Simulation summary

Calculations on tetragonal La4AsS3 (space group I4/mmm, tetragonal) with r2SCAN+rVV10 yield an Im ε_inter at ħω = 0.5 eV of 5.9, an Im ε_inter at ħω = 0.75 eV of 1.7, an Im ε_inter at ħω = 1 eV of 1.2, an Im ε_inter at ħω = 1.25 eV of 1.0, an Im ε_inter at ħω = 1.5 eV of 0.92 and an Im ε_inter at ħω = 2 eV of 1.4.
Calculations on monoclinic C4H4N6S2 (space group C2/c, monoclinic) (pressurized to 2 GPa) with HSE06+D3(BJ) yield a calculated Eg (direct) of 4.867 eV.
With HISS+SOC, we obtain for orthorhombic Ti3TaNb2GeSi2 (space group Amm2, orthorhombic) a calculated band gap Eg of 0.00 eV.
Calculations on InNb2S4 (space group Imm2) with r2SCAN meta-GGA yield a single-crystal elastic constant C11 of 152 GPa, a single-crystal elastic constant C12 of 11.9 GPa, a single-crystal elastic constant C13 of 43.2 GPa, a single-crystal elastic constant C22 of 64.7 GPa, a single-crystal elastic constant C23 of 9.4 GPa and a single-crystal elastic constant C33 of 149 GPa.
Calculations on monoclinic KNa8V3O3S9 (space group Cc, monoclinic) (temperature: 300) with Boltzmann equation in r2SCAN yield a mean ratio of phonon line width to phonon frequency at 300 K (DFT-BTE, r2SCAN) of 8.75 %.
With r2SCAN meta-GGA, we obtain for orthorhombic HoSeF (space group Pnma, orthorhombic) (temp. 600 K) a median phonon group velocity (heat-carrying modes, κ_max direction) of 1.7 km/s and a median relaxation time of heat-carrying phonons along the highest-κ direction of 4.4 ps.
With PET-MAD-S 1.6+D3(BJ) (machine-learned potential), we obtain for Fr2TiH6 (space group P-3m1) a lowest zone-center optical phonon frequency (negative if imaginary) of -205.0 cm⁻¹.
With r2SCAN+rVV10, we obtain for Cs2SnAsH (space group P21/m) a distance to the convex hull of 1 meV per atom, a cohesive energy per atom of 2.54 eV atom⁻¹, a ρ_calc of 4.48 g/cm^3 and a formation energy per atom including spin-orbit coupling of -0.460 eV atom⁻¹.
With PET-OMAD-S (machine-learned potential), we obtain for Pd3PtAs8 (space group R-3) a speed of sound (shear waves, polycrystal) of 2.667 km/s and a θD from elastic constants of 338.3 K.
With HSE06 hybrid DFT, we obtain for Gd_In in amorphous indium-oxygen (40 at.% In and 60 at.% O) (remark: this method failed its lab check; a learned potential made the glass) a standard deviation of the (+1/0) trap level above EV among sites of 0.19 eV.
With r2SCAN meta-GGA, we obtain for tetragonal Mo2MnFe5B2 (space group P4/mbm, tetragonal) a partial DOS of Mo 4d states at EF per eV and Mo atom of 0.74, a partial DOS of Mn 3d states at EF per eV and Mn atom of 0.72, a partial DOS of Fe 3d states at EF per eV and Fe atom of 0.87 and a partial DOS of B 2p states at EF per eV and B atom of 0.12.
With RPBE, we obtain for tetragonal TbTi2Ga4 (101) (space group I4/mmm, tetragonal) a ΔE_H (RPBE) of -0.36 eV.
Calculations on orthorhombic Sr3InP3 (space group Pnma, orthorhombic) with r2SCAN+rVV10 yield a nearest-neighbour bond length d(In–P) of 2.59 Å and a nearest-neighbour bond length d(Sr–P) of 3.01 Å.
With r2SCAN meta-GGA, we obtain for hexagonal MgPd2Sb (space group P63/mmc, hexagonal) an abs. cross section per particle volume (small sphere in water, 400–700 nm) of 17 μm²/μm³ and an abs. cross section per particle volume (small sphere in water, 700–1350 nm) of 7.8 μm²/μm³.
Calculations on tetragonal ScPd6In (space group P4/mmm, tetragonal) with r2SCAN meta-GGA yield a reflectance (λ = 450 nm) of 62 %, a reflectance (λ = 550 nm) of 62 %, a reflectance (λ = 633 nm) of 56 % and a reflectance (λ = 650 nm) of 55 %.
Calculations on ThGe (space group Pnma) with r2SCAN meta-GGA yield a ρ_calc of 9.78 g/cm^3, a decomposition energy ΔEd (compound minus competing phases) of 108 meV per atom, a cohesive energy per atom of 5.71 eV atom⁻¹ and a Fermi-level density of states of 0.38 per eV per atom. Experimentally, ThGe (NaCl type, Fm-3m) has a density of 9.17 g/cm³ (X-ray).
Calculations on HgZn4S3Se2 (space group Imm2) with DFT (PBEsol) yield a ΔHf of -0.62 eV atom⁻¹.
Calculations on monoclinic Cr2Ta3O12 (space group P2/c, monoclinic) with r2SCAN meta-GGA yield a maximum local magnetic moment of 1.31 μ_B, a saturation magnetisation μ_0M_s of 0.13 T, an absolute value of the spin polarization at EF of 100 % and an energy gain of the FM state over the most stable alternative spin configuration of 21 meV per magnetic atom.
Calculations on trigonal CoAu2AlO4 (space group P-3m1, trigonal) with HSE06 hybrid DFT yield a calculated minimum direct energy gap of 2.44 eV and a calculated Eg (with SOC) of 1.53 eV.
With r2SCAN meta-GGA, we obtain for monoclinic Li3Cr2PuS6 (space group C2/m, monoclinic) an electron effective mass mn* (density of states) of 2.6 m_e, an effective density of states for electrons at T = 300 K of 1.1e+20 per cm³, an energy separation to the next conduction band of the same spin of 0.00 eV, an energy distance to the bottom of the conduction band of opposite spin of 0.39 eV, an effective mass (holes) of 2.5 m_e and a density of states effective mass of holes of 1.8 m_e.
Calculations on CaNb2O6 (space group P21/c) with r2SCAN meta-GGA yield an atomic volume of 12.4 Å³/atom. Experiment gives CaNb2O6 (Pbcn) a volume of 12.41 Å³/atom (diffraction).
With r2SCAN meta-GGA, we obtain for cubic Li23Sr6 (100) (space group Fm-3m, cubic) (outermost layer 4 Li, subsurface 4 Li and Sr and, on the other side, outermost layer Li3Sr4, subsurface 4 Li) a surface energy γ̄ (mean of top and bottom surfaces) of 0.44 J/m^2 and a mean tensile surface stress averaged over in-plane directions of 0.3 N/m.
With r2SCAN + SOC, we obtain for valence-band holes in tetragonal ZnBeTe2 (space group P-4m2, tetragonal) a maximum S²σ/τ at 300 K of 5.3 ×10¹⁰ W/(m K² s), a maximum S²σ/τ at 600 K of 17 ×10¹⁰ W/(m K² s) and a maximum S²σ/τ at 900 K of 33 ×10¹⁰ W/(m K² s).
With r2SCAN meta-GGA, we obtain for monoclinic Zn4FeSe5 (space group Cm, monoclinic) a splitting between the top valence band and the next same-spin band of 0.75 eV.